Simulation summary

crystal  symmetry  case  theory  average volume per atom [Å³/atom]  expt.
Hg3Sb2AsP3  Cm  -  rVV10  28.4  -
Ta₂FePt₆  C2/m  -  r²SCAN  15.4  -
Zn₂ScF₇  P-1  without spin polarization  r²SCAN  12.2  -
Cu2SiS3  Cmc21  -2% uniaxial strain along [100]  PBEsol  16.9  -
Y₂SiS  I4₁/amd  -  r²SCAN  23.3  -
Cs₂CdSn₃Se₈  P2₁2₁2₁  -  revPBE+D3  32.8  volume = 33.44 Å³/atom (293 K, diffraction)
SrCrF₄  I4/mcm  -  r2SCAN+U  14.7  volume = 14.64 Å³/atom (diffraction)
C₁₃H₁₂CrO₅  P-1  -  r2SCAN+rVV10  9.5  -
Cu₂MoO₄  R-3  -  r2SCAN+U+rVV10  13.7  -
Y₂TaNbSn₂  P-4m2  -  PBEsol  23.1  -
VMo₅  Cmmm  -  r²SCAN  15.2  -
ZrSnS3  Pnma  -  vdW-DF2  26.8  volume = 23.63 Å³/atom (295 K, diffraction)